Calculated properties

Task: estimate the DFT-HSE06 result for SrLu₃GaSiO₉ in P2₁/c.
Answer: bulk modulus calculated with the HSE06 hybrid functional 131 GPa, shear modulus (HSE06) 69 GPa and E (HSE06) 175 GPa

Task: estimate the DFT-HSE06 result for hexagonal TaB₂.
Answer: bulk modulus calculated with the HSE06 hybrid functional 325 GPa, shear modulus (HSE06) 216 GPa and E (HSE06) 530 GPa
In the lab, it shows a bulk modulus of 336.3 GPa (AlB2-type hexagonal, powder, equation of state from high-pressure X-ray diffraction), a shear modulus of 228 GPa (powder) and a Young's modulus of 551 GPa (powder).